Simulation summary

| formula | symmetry | system | theory | remark | result | measured |
|---|---|---|---|---|---|---|
| Hf₅TiIn₂ | C222 | - | DFT (r2SCAN) | doubtful: the average over energy may be far from the value at the Fermi level itself, and can even change the other way | DOS within ~0.4 eV of EF 0.814 states/eV per atom | - |
| Ag₅SbO₄ | C2/m | - | DFT (r2SCAN) | - | Im ε_inter at ħω = 3 eV 5.6; Im ε_inter at ħω = 5 eV 3.8 | - |
| Ni₂Mn₃O₈ | C2/m | (100)-oriented surface, top layer Ni, then 4 O | r2SCAN+U | - | surface energy 0.71 J m⁻² | - |
| tantalum digermanide | P4/nmm | - | DFT-PBEsol | - | volume 16.7 Å^3/atom | TaGe2 (P6222): volume 15.79 Å³/atom (diffraction) |
| LaZn₂Al₄ | Cmmm | - | DFT (r2SCAN) | - | density of states at the Fermi level 0.35 per eV per atom | - |
| GaPOSe₃ | P1 | - | DFT (r2SCAN) | - | elastic tensor component C24 -0.7 GPa; elastic tensor component C25 -1.6 GPa; elastic tensor component C26 -2.4 GPa; elastic tensor component C34 -5.2 GPa; elastic tensor component C35 -5.4 GPa; elastic tensor component C36 2.4 GPa | - |
| ScMo4 | I4/m | - | DFT (r2SCAN) | - | plasma frequency ωp 5.13 eV; rms band velocity at the Fermi level 4.45 ×10⁵ m/s; ρλ 9.19 ×10⁻¹⁶ Ω m²; min. plasma freq. 4.92 eV; largest principal value of ωp 5.54 eV; product of resistivity and electron mean free path along the most favourable axis 8.16 ×10⁻¹⁶ Ω m² | - |
| Ag8As | I4/mmm | - | DFT (r2SCAN) | - | average Bader volume of Ag 17.2 Å3; average Bader volume of As 19.7 Å3 | - |
| gold difluoride | Cmce | - | r2SCAN+rVV10 | - | volume 14.9 Å^3/atom | - |
| ZnAl₂GeN₄ | Pmn2₁ | - | TASK | - | calculated Eg^dir − Eg (TASK) 0.00 eV | - |
| PbSi₃C₃Sn | Pm | -1% biaxial strain in the (001) plane | DFT-PBEsol | - | DOS within ~0.2 eV of EF 0.280 states/eV per atom; ΔE vs. the undeformed cell 2.428 meV atom⁻¹; avg. in-plane stress (+ = tension) -2.532 GPa | - |
| CrB-type vanadium monoboride | Cmcm | - | r2SCAN with the coupling to phonons | - | γ (r2SCAN, with SOC correction if any) 1.63 mJ/(mol K²) | - |